We ran PET-OMAD-S (machine-learned potential) on monoclinic GaAl2PN2 (Cm) and found that its cell volume per atom is 13.4 Å^3/atom.

When Li2CdZnP2 (R3m) is calculated with r²SCAN, the cell volume per atom is 17.2 Å^3/atom.

We ran PET-OMat-S (machine-learned potential) on monoclinic AgP2BiSe6 (P2_1) and found that its cell volume per atom is 29.5 Å^3/atom. Measurements on AgP2BiSe6 (R-3) find a volume of 25.30 Å³/atom (293 K, diffraction).

When B2 CoGa (Pm-3m) is calculated with GGA-PBEsol, the cell volume per atom is 11.4 Å^3/atom. As measured, it has a volume of 11.98 Å³/atom (diffraction).

We ran GGA-PBE on rhombohedral Mg2Ni3P (R-3m) and found that its cell volume per atom is 13.0 Å^3/atom.

When tetragonal Mn2PdAu (I4/mmm) is calculated with r²SCAN, the cell volume per atom is 15.6 Å^3/atom.

When orthorhombic GaBr2 (Pnna) is calculated with r2SCAN+rVV10, the cell volume per atom is 30.6 Å^3/atom.

We ran PET-OMat-S (machine-learned potential) on D022 TiAl3 (at 3 GPa) and found that its cell volume per atom is 15.4 Å^3/atom.

We ran r2SCAN+U on monoclinic NaCrO(SO4) (C2/c) and found that its cell volume per atom is 11.1 Å^3/atom.

When wurtzite AlN (+1% biaxial strain in the (0001) plane) is calculated with PBE+D3(BJ), the cell volume per atom is 10.6 Å^3/atom. Experiment gives unstrained AlN (P63mc) a volume of 10.43 Å³/atom (diffraction).

We ran r2SCAN+D4 on orthorhombic LiZnTeCl (Pca2_1) and found that its cell volume per atom is 24.9 Å^3/atom.

When cubic BaCl2 (Fm-3m) is calculated with PET-OMAD-S (machine-learned potential), the cell volume per atom is 31.7 Å^3/atom. Measurements on BaCl2 (Fm-3m) find a volume of 32.95 Å³/atom (diffraction).

We ran MACE-MPA-0 (machine-learned potential) on fcc Pt and found that its cell volume per atom is 15.7 Å^3/atom. Experimentally, Pt (Fm-3m) has a volume of 15.08 Å³/atom (diffraction).

We ran GGA-PBE on CaS2O7 (P21) and found that its cell volume per atom is 17.7 Å^3/atom.

We ran r2SCAN+rVV10 on IrF3 (C2/m) and found that its cell volume per atom is 13.3 Å^3/atom. When IrF3 (R-3c) is measured, the volume is 12.13 Å³/atom (diffraction).

When 3C-Ag is calculated with GGA-PBE, the cell volume per atom is 18.0 Å^3/atom. Measurements on it find a volume of 17.05 Å³/atom (293 K, diffraction).

When LaZn5 (P6/mmm) is calculated with PET-OMAD-S (machine-learned potential), the cell volume per atom is 17.3 Å^3/atom. Experiment gives it a volume of 18.36 Å³/atom (296 K, diffraction).

When hexagonal Na2HfH6 (P-62m) is calculated with r²SCAN, the cell volume per atom is 9.8 Å^3/atom.

When post-perovskite MgGeO3 (Cmcm) is calculated with r²SCAN, the cell volume per atom is 9.1 Å^3/atom. In experiments on MgGeO3 (C2/c), the volume is 10.88 Å³/atom (293 K, diffraction).

We ran GGA-PBE on Sc7Ni6Sb7 (R3) and found that its cell volume per atom is 19.8 Å^3/atom.

We ran PET-OMat-S (machine-learned potential) on trigonal Ti2SiCN2 (P3m1) and found that its cell volume per atom is 9.3 Å^3/atom.

We ran r²SCAN on hexagonal Hf4Mo3Al5 (P-6m2) and found that its cell volume per atom is 17.4 Å^3/atom.

We ran revPBE on Mg3Sb2 (P-3m1) (at 2 GPa) and found that its cell volume per atom is 26.4 Å^3/atom. In the lab, Mg3Sb2 (P-3m1) at ambient pressure shows a volume of 26.18 Å³/atom (diffraction).

When cubic HfTi3 (Pm-3m) is calculated with PET-OMAD-S (machine-learned potential), the cell volume per atom is 17.9 Å^3/atom.